First-principles data

## GeSi₃ (space group P4̄m2), -1.6% (001) biaxial strain
GFN1-xTB (tight binding) results
remark: doubtful: the gap is so narrow that the bands may be crossed or inverted
calculated bandgap energy: 0.03 eV

## cubic rhenium trioxide, 10 GPa
MACE-MPA-0 (machine-learned potential) results
volume: 13.1 Å3/atom
expt.: ReO3 (Pm-3m) at ambient pressure: volume 13.02 Å³/atom (diffraction)

## rutile hafnia
PW91 results
calculated bandgap energy: 3.90 eV
expt.: HfO2 (phase not stated): band gap 6.0 eV (gate dielectric)

## FeTeCl₇ (space group R3m)
DFT-PBE results
maximum atomic magnetic moment μ_max: 3.57 μ_B
μ0M: 0.00 T
lowest energy among non-FM spin configurations, referenced to FM: -3 meV per magnetic atom

## Ga₁₉In₁₇N₃₆:Sr (5 nm thick)
HSE06 configuration-coordinate curves, with band edges from PBE+U shifted to HSE06 results
capture barrier for electrons: 0.0780 eV

## cubic perovskite BaFeO₃
DFT (r2SCAN) results
magnitude of the spin polarization at the Fermi level: 98 %

## fcc copper, -2.25% (001) biaxial strain
DFT-PBE results
electronic density of states near the Fermi level (within about 0.2 eV): 0.301 states/eV per atom
⟨vF⟩: 10.95 10⁵ m/s
direction-averaged Drude plasma frequency: 8.984 eV
intraband plasma frequency ωp (E ∥ ab): 8.965 eV
bare c-axis plasma frequency ωp,c: 9.022 eV
ρ0λ averaged over transport directions: 6.691 10⁻¹⁶ Ω m²
expt.: unstrained Cu (Fm-3m): plasma energy 9.04 eV (unscreened Drude value), plasma energy 9.3 eV (optical constants), plasma energy 9.3 eV (bulk, Drude parameter)

## La₂SbP (space group P4/mmm)
WC results
remark: doubtful: it includes the strain energy of another functional's geometry
E_mix (ref. LaP and LaSb, both Fm3̄m): 91.03 meV atom⁻¹

## orthorhombic Naples yellow (space group Ima2)
G0W0 with spin-orbit coupling results
calculated bandgap energy: 3.62 eV

## SrAl₄ (space group I4/mmm)
DFT-PBEsol results
room-temperature resistivity: 21.1 μΩ-cm

## LiAgGa2 (space group P2/m)
SCAN results
calculated bandgap energy: 0.00 eV

## Na2AgSbS3 (space group P21/m)
DFT (r2SCAN) results
volume: 24.1 Å3/atom